monoclinic YHBr3 (space group P2/c)
functional: r²SCAN+rVV10
formation energy relative to the convex hull: 59 meV per atom
cohesion energy: 3.87 eV atom⁻¹
ρ: 3.39 g/cm³

Cmcm CaAg(010) on Fm-3m Pb(111)
functional: r²SCAN+rVV10
work of separation: 1.19 J/m2
minimum distance across the interface d_min: 2.91 Å
contact potential Vc: -0.83 eV

TiTa2Ru3 (space group P4/mmm)
functional: r2SCAN
interband part of Im ε(ω) at a photon energy of 0.5 eV: 51
interband part of Im ε(ω) at a photon energy of 0.75 eV: 39
interband part of Im ε(ω) at a photon energy of 1 eV: 27
interband part of Im ε(ω) at a photon energy of 1.25 eV: 17
interband part of Im ε(ω) at a photon energy of 1.5 eV: 16
interband part of Im ε(ω) at a photon energy of 2 eV: 21

cubic Fe4Co3Ni (space group Im-3m)
functional: r2SCAN
magnetic moment per atom: 2.3 μB/atom

Li2ScIO6 (space group R3)
functional: r²SCAN shifted to the HSE06 gap
ordinary refractive index at 589 nm: 1.92
refractive index for 589 nm light polarised parallel to the c-axis: 1.93

tetragonal TaW5Mo2 (space group I4/mmm)
functional: PBEsol
electron-phonon resistivity at 300 K: 4 μΩ-cm

triclinic AcAg(SeO4)2 (space group P-1)
functional: r2SCAN
E_form: -1.4 eV atom⁻¹

tetragonal silver gallium sulfide, S on the Ga site (S_{Ga})
functional: r²SCAN with HSE06 band edges
unpaired electron number in the q = +1 state: 0.00
unpaired electron number in the q = 0 state: 1
unpaired electron number in the q = -1 state: 0.00

orthorhombic Rb2CuAgH4 (space group Fddd)
functional: r2SCAN
electron density-of-states effective mass: 0.67 mₑ
electron effective density of states (Nc) at 300 K: 1.4e+19 per cm³
energy separation to the next conduction band: 0.94 eV
hole eff. mass: 1.7 mₑ
valence-band density-of-states effective mass: 5.3 mₑ
NV (300 K): 3e+20 per cm³

Zn3SbTe2 (space group Cc)
functional: r²SCAN+rVV10
ρ: 5.71 g/cm³
energy above the lowest-energy combination of other phases: 98 meV per atom
cohesion energy: 2.42 eV atom⁻¹
D(EF): 0.37 per eV per atom

monoclinic V2Ru3Ir (space group P2/m)
functional: r2SCAN
ratio of absorption cross-section to particle volume for a small sphere suspended in water at wavelengths of 400 to 700 nm: 6.3 μm²/μm³
ratio of absorption cross-section to particle volume for a small sphere suspended in water at wavelengths of 700 to 1350 nm: 2.5 μm²/μm³

alpha-PbO2-type SnO2 (space group Pbcn), -4.5% biaxial strain in the (100) plane
functional: PBEsol
average volume per atom: 11 A^3/atom
expt.: unstrained SnO2 (P42/mnm): volume 11.92 Å³/atom (diffraction)

tetragonal Co2NiAl5 (space group I4mm)
functional: r2SCAN
a: 3.997 Å
c-axis lattice parameter: 12.36 Å
ρ: 5.240 g/cm³
nearest-neighbor distance averaged over all atoms: 2.477 Å
d_min(Co–first shell): 2.441 Å
maximum first-shell bond length around cobalt: 3.124 Å

(110) cubic TiMnIrGe surface (space group F-43m), TiMnIrGe-terminated, with TiMnIrGe beneath, from the bulk band edges
functional: HSE06
surface ionization potential: 4.2 eV

monoclinic sodium hexatitanate (Na2Ti6O13) (space group C2/m)
functional: r2SCAN
averaged Na self-IFC: 21 N/m
averaged Ti self-IFC: 390 N/m
averaged O self-IFC: 218 N/m

orthorhombic Ba5GeSb2 (space group Pnma)
functional: r²SCAN+rVV10
avg. Bader charge (Ba): 1.17 e
avg. Bader charge (Ge): -2.05 e
avg. Bader charge (Sb): -1.91 e

monoclinic iron(II) ultraphosphate (FeP4O11) (space group P21/c)
functional: r²SCAN+U
formation energy relative to the convex hull: 0.0 meV per atom
ρ: 2.74 g/cm³

hexagonal CeCo3B2 (space group P6/mmm)
functional: HSE06+D3
Debye temp.: 580 K
expt.: Debye temperature 505 K (calorimetric, T^3 term of low-temperature specific heat)

monoclinic Ag2SeCl (space group P21/c)
functional: HSE06
computed minimum direct energy gap: 1.54 eV
computed Eg (with SOC): 1.38 eV

triclinic C5H14Cl2N2O3Pt (space group P-1)
functional: r²SCAN+rVV10
formation energy relative to the convex hull: 286 meV per atom
cohesion energy: 4.02 eV atom⁻¹
ρ: 2.59 g/cm³
SOC-corrected formation energy: -0.382 eV atom⁻¹

monoclinic Na3Bi2InS6 (space group C2/m)
functional: r²SCAN shifted to the HSE06 gap + SOC
refractive index along c* at a wavelength of 589 nm: 2.99
index of refraction along a at a wavelength of 589 nm: 3.45
RI at 589 nm (along b): 3.46

hexagonal CaLaPt4Sn2 (space group P-6m2), neutral Ca interstitial (Ca_{i}), 32-atom supercell, elemental reference states
functional: r2SCAN
defect formation enthalpy ΔHf: 0.6 eV

monoclinic Mg3Ni4Ga2 (space group C2/m)
functional: r2SCAN
avg. Bader charge (Mg): 1.56 e
avg. Bader charge (Ni): -1.03 e
avg. Bader charge (Ga): -0.28 e

monoclinic Rb3Ac2PuTe6 (space group C2/m)
functional: r²SCAN+rVV10
formation energy relative to the convex hull: 5 meV per atom
cohesion energy: 4.06 eV atom⁻¹
ρ: 5.73 g/cm³
SOC-corrected formation energy: -1.640 eV atom⁻¹